formula; space group; system; method; remark; result; lab value
strontium calcium antimonide (SrCaSb); I4/mmm; under 6 GPa pressure; LDA+SOC; -; lowest optical-branch frequency at the BZ center (negative for an imaginary mode) 67.85 cm⁻¹; -
CaYbZn4 intermetallic; Imm2; -; r2SCAN; -; "absorptive part of the interband relative permittivity at 3 eV 7.3; absorptive part of the interband relative permittivity at 5 eV 4.7"; -
ruthenium iridium gallium silicide (RuIrGaSi); F-43m; -; r2SCAN; -; "reflectance dip wavelength 540 nm; R at the reflectance dip 42 %"; -
Zr2AgAu intermetallic; P4mm; -; r2SCAN; -; "Zr 4d partial density of states at the Fermi level per eV per Zr atom 0.66; Ag 4d partial density of states at the Fermi level per eV per Ag atom 0.029; Au 5d partial density of states at the Fermi level per eV per Au atom 0.048"; -
tin sulfide (Sn3S); Pmm2; -; r2SCAN+rVV10; -; maximum ρλ over the transport axes 17.1 ×10⁻¹⁶ Ω m²; -
ScNi4Sn intermetallic; F-43m; (211) face, spin-unpolarized; r2SCAN; -; E_surf 1.82 J m-2; -
Ca2CuO3; Immm; -; r2SCAN0; -; "orientation-averaged shear modulus G 75.6 GPa; E_iso 190 GPa; isotropic Poisson's ratio 0.259; elastic stiffness constant C11 204 GPa; elastic stiffness constant C12 40.2 GPa; elastic stiffness constant C13 47.4 GPa"; -
barium yttrium copper selenide (BaYCuSe3); Cmcm; point defect K_{Ba}; HSE06; -; "(0/-1) level relative to the valence band maximum 0.04 eV; (0/-1) level's depth below the conduction band minimum 1.74 eV"; -
ilmenite-type zinc metasilicate; -; negative charge carriers (e⁻); HSE06 + spin-orbit coupling; -; "maximum S²σ/τ at 300 K 2.5 ×10¹⁰ W/(m K² s); maximum S²σ/τ at 600 K 7.0 ×10¹⁰ W/(m K² s); maximum S²σ/τ at 900 K 13 ×10¹⁰ W/(m K² s)"; -
hexagonal RbMgF3; P63/mmc; Ho on Mg's site, site 2a at 0 0 0; r2SCAN with HSE06 band edges; -; emission FWHM at 300 K for hole capture in charge state 0 0.70 eV; -
Si–Y–Ti–O–N glass (20.2 at.% Si, 15.5 at.% Y, 4 at.% Ti, 38 at.% O and 22.3 at.% N); -; -; r2SCAN; a learned potential made the glass; calculated Eg including tail states 2.513 eV; -
C14 Laves phase NbCo2; -; -; r2SCAN; -; volume per atom 13.1 A^3/atom; NbCo2 (Fd-3m): volume 12.95 Å³/atom (diffraction)
Co4VGe; Pmc21; -; WC; doubtful: the cells may differ in a second way, such as a distortion that only some of them made, so their differences needn't come from the stated change; net spin moment 0.20 Bohr magnetons per atom; -
barium indium niobate (Ba2InNbO6); Fm-3m; In 3d photoelectron line, reference: indium, in space group 139; r2SCAN; -; "binding energy with respect to the top of the valence band 442.46 eV; shift in binding energy -1.44 eV; initial-state BE shift -3.14 eV; final-state screening contribution to the chemical shift 1.70 eV"; -
SnGe2Si; I-42d; point defect V_{Sn}^{0}, Sn-rich chemical potentials; r2SCAN; ends as Si on Sn's site beside a vacancy of Si; change in net magnetic moment 0.0 μ_B; -
vanadium fluorophosphate (V(PO4)F); P-1; -; r2SCAN+U; -; net spin moment 0.14 Bohr magnetons per atom; -
amorphous Al2SiO5; -; Cr on Si's site, mean over sites; HSE06; "this method missed its lab check; a learned potential made the glass; HSE06 spreads holes too much in silica"; "-2 → -1 charge transition level above the valence band top, atoms fixed in the relaxed structure of charge state -2 2.92 eV; vertical CTL (-2 → -1) depth from the CBM 2.81 eV"; -
Sr2MnSbO6; I4/m; -; Boltzmann equation in r2SCAN; without scattering by spins; "ratio of κL in the most conductive direction to that in the least conductive at 300 K (Boltzmann transport, r²SCAN) 1.21; r2SCAN phonon thermal conductivity κph in the direction of poorest heat conduction at 300 K 3.92 W/m-K; BTE-calculated mean phonon thermal conductivity κph at 300 K using the r²SCAN functional 4.46 W/m-K"; -
SrLa4Te5; I4/mmm; -; r2SCAN+rVV10; -; "reflectivity at 450 nm 14 %; reflectivity at 550 nm 12 %; reflectivity at 633 nm 23 %; reflectivity at 650 nm 23 %"; -
K2MnSn3O8; R3m; -; r2SCAN+U; -; "mean Bader charge on potassium atoms 0.87 e; mean Bader charge on manganese atoms 1.51 e; mean Bader charge on tin atoms 2.49 e; mean Bader charge on oxygen atoms -1.34 e"; -
Zn2SeS; P-4m2; -; r2SCAN; -; "E_above_hull 10 meV per atom; cohesive energy Ec 3.01 eV per atom; theoretical density 4.76 g/cm^3"; -
YCuIn intermetallic; P-62m; -; r2SCAN; -; "Tc using a Morel–Anderson pseudopotential μ* of 0.10 0.00 K; Tc using a Morel–Anderson pseudopotential μ* of 0.16 0.00 K"; -
Zn3Ag intermetallic; P-6m2; -; r2SCAN; doubtful; "DOS near EF (about ±0.2 eV) 0.201 states/eV per atom; average Fermi velocity 12.23 10⁵ m/s"; -
vanadium sulfide (V5S6); P-31c; -; r2SCAN; -; bulk elastic modulus 91 GPa; -